Simulation summary

Compound  Space group  Theory  Result  measured
HfNpCe<sub>2</sub>N<sub>6</sub>  P2<sub>1</sub>/c  DFT-HSE06  calculated least direct gap 2.07 eV  -
Ta<sub>2</sub>TiMg<sub>2</sub>N<sub>6</sub>  C2/m  DFT-HSE06  calculated least direct gap 2.23 eV; calculated band gap with spin-orbit coupling 1.65 eV; calculated least direct gap with spin-orbit coupling 2.24 eV  -
C<sub>16</sub>H<sub>14</sub>BrCuN<sub>2</sub>O  P-1  DFT-HSE06  calculated least direct gap 1.60 eV; calculated band gap with spin-orbit coupling 1.56 eV  -
RhRb<sub>4</sub>O<sub>5</sub>  I4  DFT-r2SCAN  calculated least direct gap 1.15 eV  -
aluminium selenide (Al<sub>2</sub>Se<sub>3</sub>)  Cc  DFT-HSE06  calculated least direct gap 2.93 eV; density 3.80 g/cm³; energy above competing phases 16 meV/atom  band gap = 3.1 eV, density = 3.91 g/cm³ (monoclinic)
high-temperature hexagonal barium monoaluminate  -  GW (G₀W₀@r²SCAN)  calculated least direct gap 6.89 eV; quasiparticle weight at valence top 0.79; quasiparticle weight at conduction bottom 0.87; calculated band gap with spin-orbit coupling 6.73 eV; calculated least direct gap with spin-orbit coupling 6.88 eV  BaAl2O4 (P63): optical gap = 6.5 eV (roughly, at 10 K, by ultraviolet excitation spectroscopy, on a powder)
AgIr2F11  I4/mcm  DFT-HSE06  calculated least direct gap 1.75 eV  -
Na<sub>2</sub>CoV<sub>2</sub>O<sub>4</sub>F<sub>6</sub>·2H<sub>2</sub>O  P2<sub>1</sub>/c  DFT-HSE06  calculated least direct gap 3.49 eV  -
TiCr<sub>2</sub>Li<sub>3</sub>O<sub>6</sub>  P-1  DFT-HSE06  calculated least direct gap 2.24 eV  -
lithium carbodiimide (Li<sub>2</sub>CN<sub>2</sub>)  I4/mmm  DFT-r2SCAN  calculated least direct gap 4.06 eV  -
SnAl<sub>2</sub>Se<sub>4</sub>  I4/m  r²SCAN+rVV10  calculated least direct gap 1.00 eV; calculated band gap with spin-orbit coupling 0.71 eV  -
C8H5F3N2  P32  DFT-HSE06  calculated least direct gap 4.17 eV; calculated band gap with spin-orbit coupling 4.17 eV  -